| crystal | space group | case | functional | calculated E$_{gap}$ [eV] | experimental value |
|---|---|---|---|---|---|
| ZnBe$_{2}$O$_{3}$ | Cmc2$_{1}$, orthorhombic | - | DD-r2SCANH with spin-orbit coupling | 7.44 | - |
| KAgPdF$_{6}$ | F$\bar{4}$3m, cubic | - | HSE06 | 3.77 | - |
| LuPdGa2 | Cmcm | - | r2SCAN | 0.00 | - |
| AlAs | - | +2% (111) biaxial strain | GW (G0W0 from PBEsol) | 1.82 | unstrained AlAs (F-43m): band gap 2.16 eV (298 K) |
| TiGeO$_{4}$ | Pmmm, orthorhombic | - | HSE06 | 3.11 | - |
| Sr$_{2}$NiH$_{4}$ | Pnma, orthorhombic | - | DD-r2SCANH with spin-orbit coupling | 2.53 | - |
| NaPO$_{3}$NH$_{3}$ | P6$_{3}$, hexagonal | - | HSE06 | 7.06 | - |
| Cs$_{3}$NbO$_{4}$ | Imm2, orthorhombic | - | HSE06 | 5.01 | - |
| Sr2ZrTiO6 | I4/m | -1% uniaxial strain along [001] | r2SCAN+D3(BJ)-ATM | 3.11 | - |
| LaRh$_{2}$B$_{2}$C | I4/mmm, tetragonal | same cell size and shape as LaNi$_{2}$B$_{2}$C | PBE | 0.00 | - |
| Sr$_{2}$CoMnO$_{5}$ | P4/mmm, tetragonal | - | r2SCAN | 0.00 | - |
| Li$_{4}$CdP$_{2}$ | R3m, rhombohedral | - | HSE06 | 1.84 | - |
| K$_{4}$SeS | R$\bar{3}$m, rhombohedral | - | HSE06 | 3.06 | - |
| NaLi$_{2}$Sb | Fm$\bar{3}$m, cubic | - | DD-r2SCANH with spin-orbit coupling | 1.48 | - |
| TaNbC$_{2}$ | P4/mmm, tetragonal | - | vdW-DF-cx | 0.00 | - |
| cubic NaO4Cl | F-43m | - | GW (G0W0 from PBE) | 7.67 | - |
| orthorhombic CuK2RbSi4 | Ama2, No. 40 | - | r2SCAN | 1.41 | - |
| Bi3SbTe6 | Pm | - | r2SCAN+D3(BJ) | 0.45 | - |
| Cd2Mn3O8 | C2/m | - | PBEsol | 0.82 | - |
| NiGaO(PO$_{4}$) | C2/m, monoclinic | - | r2SCAN | 2.44 | - |
| HfTaO$_{3}$N | P2$_{1}$, monoclinic | - | HSE06 | 4.17 | Ta0.5Hf0.5N0.5O1.5 (alloy, P21/c): band gap 2.27 eV (diffuse reflectance) |
| ZrNb2C3 | P-3m1 | - | PBEsol | 0.00 | - |
| Zn$_{2}$STe | P$\bar{4}$m2, tetragonal | - | GW (G0W0 from PBE) | 1.78 | ZnS0.5Te0.5 (alloy): band gap 2.36 eV |
| K$_{2}$ZrS$_{3}$ | C2/c, monoclinic | - | HSE06 | 2.59 | - |